crystal & space group & system & functional & remark & result & observed \\
\hline
Zr$_{2}$S & Pnnm & - & DFT-r2SCAN & - & C$_{44}$ 97.7 GPa; C$_{55}$ 85.4 GPa; C$_{66}$ 48.7 GPa & - \\
H-type La2Si2O7 & P-1 & +1.6% uniaxial strain along [010], other dimensions held & DFT-PBEsol & - & softest optical mode frequency at q = 0 (negative if unstable) 45.48 cm-1; average high-frequency dielectric constant 3.735; orientationally averaged refractive index in the long-wavelength limit 1.933 & unstrained La2Si2O7 (phase not stated): refractive index 1.752 (at 589 nm, least principal value) \\
Cs$_{2}$NaV$_{3}$F$_{12}$ & R-3 & - & r²SCAN+U shifted to the HSE06 gap & - & RI (long-wavelength limit) 1.51; clamped-ion dielectric permittivity ε(∞) 2.28; refractive index at 589 nm 1.53; optical birefringence (λ → ∞) 0.034; Δn at 589 nm 0.024; Abbe number 27 & - \\
Zr$_{5}$AuZn$_{4}$ & P4/mmm & - & DFT-r2SCAN & - & shear elastic modulus 42.0 GPa; Young's modulus E 113 GPa; lateral contraction ratio ν 0.34; density ρ 8.14 g/cc; K 119 GPa; A$_{U}$ 1.7 & - \\
tetragonal Fe$_{2}$B & - & Se in dilute solid solution & DFT-r2SCAN & it replaces B; with a chemical potential of -0.73 eV for the replaced atom & E$_{sol}$ relative to the pure solute element 2.68 eV & - \\
BaThP$_{2}$O$_{8}$ & C2/c & neutral vacancy on the oxygen sublattice (site 2 of 4), 48-atom cell & PBE0-1/3 & - & calculated max. energy gap near E$_{F}$ 6.827 eV; calculated E$_{LUMO}$ − E$_{HOMO}$ 6.827 eV & - \\
BaZrGe$_{2}$O$_{7}$ & C2 & - & DFT-r2SCAN & - & calculated bandgap 4.50 eV & - \\
CaZr$_{2}$IrO$_{8}$ & Cmmm & - & DFT-r2SCAN & - & V/N 12.8 Å^3/atom & - \\
YCu$_{3}$Se$_{3}$ & R-3 & - & DFT-r2SCAN & - & ab-plane effective electron mass 0.84 m_e; conduction-band effective mass along c 0.92 m_e & - \\
(111)-oriented HfCuSiAs surface & P4/nmm & - & DFT-r2SCAN & - & E$_{surf}$ 1.52 J/m² & - \\
(010)-oriented Ag$_{5}$SbS$_{4}$ surface & Cc & - & DFT-r2SCAN & - & E$_{surf}$ 0.34 J/m² & - \\
alpha-Cd$_{3}$P$_{2}$ & P4$_{2}$/nmc & on the r2SCAN structure & G0W0@HSE06 & - & calculated bandgap 0.61 eV & band gap 0.55 eV (tetragonal) \\
Ta$_{2}$Mo$_{2}$O$_{11}$ & P-1 & - & HSEsol & - & calculated bandgap 3.09 eV & - \\
(010)-oriented Rb$_{2}$GeBr$_{4}$ surface & Pnma & - & DFT-r2SCAN & - & surface ionisation energy 6.29 eV & - \\
C$_{10}$H$_{16}$Cl$_{2}$Si$_{2}$ & P2$_{1}$/c & - & r²SCAN+rVV10 shifted to the HSE06 gap & - & RI (long-wavelength limit) 1.68; clamped-ion dielectric permittivity ε(∞) 2.82; refractive index at 589 nm 1.71; optical birefringence (λ → ∞) 0.040; Δn at 589 nm 0.043; Abbe number 32 & - \\
Ce2AgO2S2 & P-3m1 & - & DFT-r2SCAN & - & Fermi-level density of states 0.68 per eV per atom & - \\
Ga$_{x}$B$_{1-x}$N (x = 0.633) & P6$_{3}$mc & random mixed crystal & DFT-r2SCAN & The cell didn't keep the structure that is given, since its atoms lie 0.28 Å (rms) from their sites, so its values are those of a distorted form & V/N 9.3 Å^3/atom & - \\
NaK3S2 & P-4m2 & - & GAM & - & calculated minimum direct band gap 2.277 eV & - \\
SO3 & P21/c & - & r²SCAN+D3(BJ) & doubtful: two programs disagree under rev-vdW-DF2 & c lattice constant 8.819 angstrom & a = 6.2, b = 4.06, c = 9.31 Å (X-ray diffraction, on the paper's own axes) \\
TiW2Al5 & P4/mmm & neutral Ti vacancy, 32-atom cell, from the pure elements & DFT-r2SCAN & - & formation energy E$_{f}$ 1.48 eV & - \\
Y$_{2}$NiPt$_{3}$Ga$_{2}$ & P3m1 & - & DFT-r2SCAN & - & yttrium 4d density of states at the Fermi energy per eV per yttrium atom 0.55; nickel 3d density of states at the Fermi energy per eV per nickel atom 0.46; platinum 5d density of states at the Fermi energy per eV per platinum atom 0.17; gallium 4s density of states at the Fermi energy per eV per gallium atom 0.042; gallium 4p density of states at the Fermi energy per eV per gallium atom 0.57 & - \\
C$_{10}$H$_{10}$Cu$_{3}$N$_{4}$O$_{12}$ & P2$_{1}$/c & - & r²SCAN+rVV10 & - & C$_{46}$ 10.3 GPa & - \\
Zr$_{2}$PTe$_{2}$ bilayer & - & - & r²SCAN+rVV10 & - & out-of-plane interlayer stiffness 51.7 GPa/nm; shear stiffness 19.1 GPa/nm; interlayer gap d$_{gap}$ (nucleus to nucleus) 3.27 angstrom & - \\
HfTi$_{2}$Al$_{5}$ & I4/mmm & - & DFT-r2SCAN & - & C$_{11}$ 203 GPa; C$_{12}$ 83.3 GPa; C$_{13}$ 68.1 GPa; C$_{33}$ 215 GPa; C$_{44}$ 107 GPa; C$_{66}$ 92.8 GPa & - \\
PbMgF$_{6}$ & R-3 & - & DFT-r2SCAN & - & electron density-of-states effective mass 0.85 m_e; conduction band effective density of states N$_{c}$ at room temperature 2e+19 per cm³; m$_{h}$* 9.2 m_e; DOS effective mass m*$_{DOS}$ (holes) 25 m_e; N$_{v}$ at room temperature 3.1e+21 per cm³; splitting of the top two valence bands 0.00 eV & - \\
Fe3OF7 & Cc & - & r²SCAN+U & - & b-axis hole mass m$_{h}$,b 4.9 m_e; m$_{h}$ at 2° to [100] 7.2 m_e & - \\
Sr$_{2}$YTaO$_{6}$ & I4/m & - & DFT-r2SCAN & - & energy above hull (E$_{hull}$) 16 meV per atom; cohesive energy 6.73 eV/atom; density ρ 6.36 g/cc; E$_{form}$ (SOC) -3.453 eV/atom & - \\
Fe$_{2}$IrAl & F-43m & - & DFT-r2SCAN & - & first-neighbor distance r(Fe–Al) 2.55 angstrom; closest Fe–Fe contact distance 2.55 angstrom; first-neighbor distance r(Fe–Ir) 2.55 angstrom & - \\
RhPt$_{2}$Zn & Cmmm & - & HSEsol & - & transverse acoustic velocity v$_{T}$ in polycrystalline form 2.634 km/s; elastic Debye temperature θ$_{D}$ 364.4 K & - \\
MgCdTe$_{2}$ & Pmn2$_{1}$ & at 300 K & r²SCAN+rVV10 & - & a-axis lattice thermal conductivity 4.6 W m-1 K-1; phonon thermal conductivity along b 3.7 W m-1 K-1; LTC along the c-axis 4.4 W m-1 K-1 & - \\
Sr$_{4}$NiTaO$_{8}$ & Cmmm & - & r²SCAN+U & - & principal EFG component V$_{zz}$ at the Ni site 7.78 ×10²¹ V/m²; EFG asymmetry parameter η at the Ni site 0.02; magnitude of the Ni quadrupole coupling constant 30.5 MHz; highest-frequency Ni NQR line 15.2 MHz; principal EFG component V$_{zz}$ at the Ta site 7.00 ×10²¹ V/m²; EFG asymmetry parameter η at the Ta site 0.03 & - \\
Rb$_{2}$HfCl$_{2}$I$_{4}$ & C2/m & +0.5% uniaxial strain along [100] & HSEsol & - & calculated minimum direct band gap 3.286 eV; E(ε) − E(0) 0.057 meV per atom; uniaxial stress (tension positive) 0.095 GPa & - \\